First-principles data

| compound | symmetry | experiment | theory | result |
|---|---|---|---|---|
| zircon TbVO$_{4}$ | - | C66 13.1 GPa | LAK | C$_{33}$ 315 GPa; C$_{44}$ 47.7 GPa; C$_{66}$ 19.4 GPa |
| chalcopyrite CuInTe$_{2}$ | - | - | r2SCANh | C$_{33}$ 68.1 GPa; C$_{44}$ 30.7 GPa; C$_{66}$ 31.0 GPa |
| C54-TiSi$_{2}$ | - | - | PBE+D3 | C$_{33}$ 443 GPa; C$_{44}$ 76.5 GPa; C$_{66}$ 129 GPa |
| Mg10Si3O14(OH)4 | Pnn2 | - | rVV10 | C$_{33}$ 264 GPa; C$_{44}$ 82.5 GPa; C$_{66}$ 81.4 GPa |
| chalcopyrite CuGaSe$_{2}$ | - | - | PBE0 | C$_{33}$ 93.9 GPa; C$_{44}$ 43.1 GPa; C$_{66}$ 42.8 GPa |
| W-Pt compound W$_{2}$Pt$_{3}$ | I4/mmm, no. 139 | - | GGA-PBEsol | C$_{33}$ 471.6 GPa; C$_{44}$ 136.2 GPa; VRH Poisson's ratio 0.305; v$_{L}$ (polycrystal) 4.816 km/s; shear sound speed (polycrystalline) 2.549 km/s; Θ$_{D}$ (elastic) 343.3 K |
| hexagonal LuMnO$_{3}$ | P6$_{3}$cm, no. 185 | - | AM05 | C$_{33}$ 350 GPa; C$_{44}$ 95.8 GPa; C$_{66}$ 56.8 GPa |
| Sc-Ir-Cu compound Sc$_{4}$IrCu$_{3}$ | P4/mmm, no. 123 | - | r²SCAN | C$_{33}$ 153.1 GPa; C$_{44}$ 56.63 GPa; VRH Poisson's ratio 0.320; v$_{L}$ (polycrystal) 4.950 km/s; shear sound speed (polycrystalline) 2.548 km/s; Θ$_{D}$ (elastic) 331.4 K |
| Ta3MoN4 | P-6m2 | - | HSE | C$_{33}$ 869.7 GPa; C$_{44}$ 211.6 GPa; VRH Poisson's ratio 0.241; v$_{L}$ (polycrystal) 7.065 km/s; shear sound speed (polycrystalline) 4.128 km/s; Θ$_{D}$ (elastic) 623.0 K |
| Hf$_{2}$V$_{3}$NbN$_{6}$ (hafnium vanadium niobium nitride) | P$\bar{6}$m2, no. 187 | - | GGA-PBEsol | C$_{33}$ 658.3 GPa; C$_{44}$ 132.9 GPa; VRH Poisson's ratio 0.265; v$_{L}$ (polycrystal) 7.438 km/s; shear sound speed (polycrystalline) 4.206 km/s; Θ$_{D}$ (elastic) 652.2 K |
| Mo | - | C44 109 GPa (body-centered cubic, quoted earlier experiment) | r²SCAN | C$_{33}$ 495 GPa; C$_{44}$ 106 GPa; C$_{66}$ 106 GPa |
| AlB2-type LuB2 | P6/mmm | - | GGA-PBEsol | C$_{33}$ 357.6 GPa; C$_{44}$ 189.3 GPa; VRH Poisson's ratio 0.129; v$_{L}$ (polycrystal) 6.585 km/s; shear sound speed (polycrystalline) 4.298 km/s; Θ$_{D}$ (elastic) 633.3 K |